When In<sub>2</sub>Tl<sub>3</sub>CsI<sub>6</sub> [C2/m, No. 12] is calculated with r²SCAN+rVV10, the mean atomic volume is 43.9 Å³/atom.
We ran r²SCAN on NiFeSb [P-62m, No. 189] (remark: not the ground state) and found that its mean atomic volume is 15.4 Å³/atom.
When Zr4PdAg [Cmmm] is calculated with r²SCAN+SOC, the mean atomic volume is 20.7 Å³/atom.
We ran r²SCAN+rVV10 on Na3PmAc2Te6 [C2/m] and found that its mean atomic volume is 35.0 Å³/atom.
When Zr<sub>4</sub>HfS<sub>3</sub>Se<sub>7</sub> [P3m1, No. 156] (+2% [11-20] uniaxial strain) is calculated with r²SCAN+D3(BJ), the mean atomic volume is 24.9 Å³/atom.
When famatinite-type Cu<sub>3</sub>SbSe<sub>4</sub> is calculated with r²SCAN+rVV10, the mean atomic volume is 22.3 Å³/atom. In experiments on it, the volume is 22.59 Å³/atom (diffraction).
When Nb2W3Mo4 [P-3m1] is calculated with GGA-PBEsol, the mean atomic volume is 15.9 Å³/atom.
When Mg6Pd2Sn [Immm] is calculated with r²SCAN, the mean atomic volume is 20.4 Å³/atom.
When Ga<sub>4</sub>Au<sub>3</sub>Sr<sub>2</sub>Sb [P-4m2, No. 115] is calculated with r²SCAN, the mean atomic volume is 22.3 Å³/atom.
We ran r²SCAN+rVV10 on Ag<sub>3</sub>SiTe<sub>4</sub> [Pmn2<sub>1</sub>, No. 31] and found that its mean atomic volume is 29.8 Å³/atom.
We ran WC on CuSrSi [P-6m2, No. 187] and found that its mean atomic volume is 22.1 Å³/atom.
We ran r²SCAN on NiPdRhS4 [Imma] and found that its mean atomic volume is 16.7 Å³/atom.
We ran SevenNet-l3i5 (machine-learned potential) on NaRb<sub>5</sub>S<sub>2</sub>Te [P4/mmm, No. 123] and found that its mean atomic volume is 50.0 Å³/atom.
We ran HSE06 on Ti<sub>2</sub>HfN<sub>2</sub> [Immm, No. 71] (external pressure of 10 GPa) and found that its mean atomic volume is 11.7 Å³/atom.
When PaSc<sub>3</sub>K<sub>3</sub>S<sub>8</sub> [R-3m, No. 166] is calculated with r²SCAN+rVV10, the mean atomic volume is 24.9 Å³/atom.
We ran r²SCAN on Sc2Zn3Ge [Fmmm] and found that its mean atomic volume is 17.1 Å³/atom.
We ran r²SCAN on Au<sub>2</sub>VTi<sub>5</sub> [P-4m2, No. 115] and found that its mean atomic volume is 16.0 Å³/atom.
When Ag<sub>5</sub>ScY<sub>4</sub> [P4/mmm, No. 123] is calculated with r²SCAN, the mean atomic volume is 23.0 Å³/atom.
When Sn<sub>5</sub>Ag<sub>3</sub>Ca<sub>6</sub> [Cm, No. 8] is calculated with r²SCAN, the mean atomic volume is 27.6 Å³/atom.
We ran PET-MAD-S 1.6 (machine-learned potential) on TiSi<sub>2</sub>C<sub>3</sub> [P6<sub>3</sub>mc, No. 186] and found that its mean atomic volume is 11.2 Å³/atom.
We ran r²SCAN on MnZr<sub>3</sub> [Immm, No. 71] and found that its mean atomic volume is 21.4 Å³/atom.
We ran r²SCAN on Al<sub>2</sub>Pt<sub>4</sub>HfSc [P-6m2, No. 187] and found that its mean atomic volume is 17.0 Å³/atom.
When AlIn<sub>4</sub>As<sub>4</sub>Sb [Imm2, No. 44] is calculated with r²SCAN, the mean atomic volume is 28.5 Å³/atom.
When Sc<sub>2</sub>SrO<sub>4</sub> [Ama2, No. 40] is calculated with rigid-ion Morse (force field), the mean atomic volume is 18.3 Å³/atom.